Calculations on Ba2PtCu (R3m) with r²SCAN yield a highest phonon energy of 20 meV.

With r²SCAN, we obtain for Dy$_6$Ni$_2$Sn (Immm) a nearest neighbours (Ni–Ni) of 2.51 Å, a nearest neighbours (Dy–Ni) of 2.69 Å and a nearest neighbours (Dy–Sn) of 3.05 Å.

With r²SCAN, we obtain for the (130) surface of Y2Rh3Ga5 (Ibam) a work function of 3.92 eV.

With r²SCAN, we obtain for a (010)-oriented fergusonite LaNbO$_4$ surface (top layer 2 O, then La) a tensile surface stress averaged over directions of 1.4 N/m.

Calculations on Cs2MgI2Cl2 (I4/mmm) with GGA-PBEsol (remark: without LO-TO splitting) yield a top optical phonon of 223 cm⁻¹.

Calculations on Ti3Ir2NiIn2Si (Amm2) (Pm order with 30% unlike pairs) with r²SCAN yield a computed band gap of 0.00 eV.

Calculations on La5AgBi3 (P63/mcm) with r2SCAN+rVV10 yield a resistivity times mean free path along worst axis of 47.6 ×10⁻¹⁶ Ω m² and a spin polarisation of current of 18 %.

With r²SCAN, we obtain for CuNiSbS4 (Imma) a bulk over shear modulus of 1.94, a longitudinal sound speed of 5.50 km/s, a transverse sound speed of 3.04 km/s, a mean sound speed of 3.39 km/s, a Debye temperature of 381 K and a minimum lattice thermal conductivity of 0.92 W/(m K).

Calculations on Na$_2$O$_7$P$_2$Pd (C2/c) with r2SCAN + spin-orbit coupling (remark: The holes are so heavy that they may hop rather than move in bands, which the calculation assumes) yield a undoped Seebeck coefficient (best conducting, 900 K) of 125 μV/K, a undoped Seebeck coefficient (second, 900 K) of -1075 μV/K and a undoped Seebeck coefficient (third, 900 K) of -990 μV/K.

With r²SCAN, we obtain for a (0001)-oriented ErOs$_2$ surface (P6$_3$/mmc) (top layer a half-occupied layer of Os, then Er) a surface energy of 2.34 J/m².

With r2SCAN + spin-orbit coupling, we obtain for ordered BaSe$_{1.5}$S$_{0.5}$ (P1) (remark: The undoped crystal's own electrons and holes change the coefficient by 10 μV/K or more up to 10¹⁹ per cm³ at 900 K, and the second set's often at heavier doping and lower temperature too. Those values, of which some even have their sign reversed, hang on the gap, and on giving electrons and holes the same relaxation time. r2SCAN usually makes a gap too narrow. HSE06 gives these bands a gap of 1.67 eV) a undoped Seebeck coefficient (600 K) of -774 μV/K and a undoped Seebeck coefficient (900 K) of -563 μV/K.

With r²SCAN, we obtain for P$_2$SbTi$_5$ (I4/mcm) an electrons per atom (filled shells, Ti 3d) of 3.1, a band centre from the Fermi level (filled shells, Ti 3d) of -1.69 eV, an electrons per atom (filled shells, Sb 5s) of 1.5, a band centre from the Fermi level (filled shells, Sb 5s) of -10.48 eV, an electrons per atom (filled shells, Sb 5p) of 3.8 and a band centre from the Fermi level (filled shells, Sb 5p) of -3.76 eV.

Calculations on AlC$_2$Nb$_4$Zn (P-6m2) with rev-vdW-DF2 (remark: doubtful: it includes the strain energy of another functional's geometry) yield an energy of formation of -0.50 eV per atom.

Calculations on B4 OZn (ε_[11-20] = +2%, uniaxial) with r²SCAN yield an energy relative to the unstrained cell of 1.713 meV/atom and a uniaxial stress, positive in tension of 2.334 GPa.

Calculations on I$_3$K$_2$Na (P-3m1) with SCAN yield a computed smallest direct gap of 4.417 eV.

Calculations on the point defect B$_\text{Se}^{×}$ in a sheet of BSe (supercell size: 36 atoms, chemical potential limit: B-rich) with LDA (remark: doubtful: it includes the strain energy of another functional's geometry) yield a defect formation energy of 2.78 eV.

Calculations on B-Ta2O5 (C2/c) (at 600 K) with r²SCAN yield a frequency below which heat is carried (50%) of 62 cm-1 and a frequency below which heat is carried (90%) of 320 cm-1.

With r2SCAN+rVV10, we obtain for RhTe$_4$Zr (P2/m) a density of 7.26 g/cm³, an energy above competing phases of 139 meV/atom, a cohesive energy of 4.27 eV/atom and a states at Fermi level of 0.24 per eV per atom.

Calculations on Ba$_6$Lu$_2$O$_{18}$W$_3$ (R-3m) with r²SCAN yield an energy of formation of -3.14 eV per atom.

With r2SCAN+rVV10, we obtain for N$_4$ScTi$_3$ (Pm-3m) a shear modulus of 198 GPa and a Young's modulus of 480 GPa.

Calculations on Au$_2$Ba (P6/mmm) with HSE06 + spin-orbit coupling yield a undoped Seebeck coefficient (300 K) of -6 μV/K, a undoped Seebeck coefficient (600 K) of -12 μV/K and a undoped Seebeck coefficient (900 K) of -16 μV/K.

Experimentally, Si (Fd-3m) has a volume of 20.02 Å³/atom (298 K, diffraction). With r²SCAN, we obtain for diamond cubic Si (Fd-3m) a volume of 20.1 Å³ per atom.

With r2SCAN with HSE06 band edges, we obtain for the point defect La$_\text{Ba}$ in B$_2$BaO$_7$Sb$_2$ (R32) (remark: further charges may be stable) a unpaired electrons (charge +1) of 0.00 and a unpaired electrons (charge 0) of 1.

Calculations on CsRb2CdH5 (I4/mcm) with r²SCAN yield an energy of formation of -0.26 eV per atom.